With HSE06, we obtain for Hg$_{4}$[B$_{3}$O$_{5}$(OH)]$_{2}$·H$_{2}$O (P1, #1) a computed bandgap energy of 4.70 eV. With r2SCAN, we obtain for PrBi$_{6}$Te (Pm, #6) (remark: 4f levels left out) a computed bandgap energy of 0.00 eV. Calculations on MgAl$_{2}$Se$_{4}$ (R-3m, #166) with HSE06 yield a computed bandgap energy of 2.09 eV. Calculations on SnGeSTe (Cm) with HSE06@PBE yield a computed bandgap energy of 0.20 eV. Calculations on θ-copper dialuminide (I4/mcm, #140) with PBE yield a computed bandgap energy of 0.00 eV. In the lab, it shows a band gap of 0 eV (Al2Cu type, a metal, no gap). With r²SCAN+rVV10, we obtain for LaIrSi$_{3}$ (I4mm, #107) a computed bandgap energy of 0.00 eV. Measurements on it find a band gap of 0 eV (a metal, no gap). With PBE0, we obtain for GaAl$_{3}$N$_{4}$ (P3m1, #156) a computed bandgap energy of 5.43 eV. Measurements on GaAl3N4 (alloy, P63mc) find a band gap of 5.2 eV (film, doped, 295 K, photoluminescence). With LDA, we obtain for GaBP2 (R3m) a computed bandgap energy of 0.28 eV. With PBE+D3, we obtain for NaCl-type strontium telluride (at p = 1 GPa) a computed bandgap energy of 1.64 eV. When SrTe (Fm-3m) at ambient pressure is measured, the smallest direct gap is 3.6 eV (optical spectroscopy). Calculations on ScAl2N3 (P3m1) with PBEsol0 yield a computed bandgap energy of 4.88 eV. Calculations on Na$_{2}$FeScO$_{4}$ (P2/m, #10) with HSE06 yield a computed bandgap energy of 3.74 eV. Calculations on Hf$_{3}$Nb$_{2}$S$_{10}$ (I4/mmm, #139) with PBEsol yield a computed bandgap energy of 0.00 eV.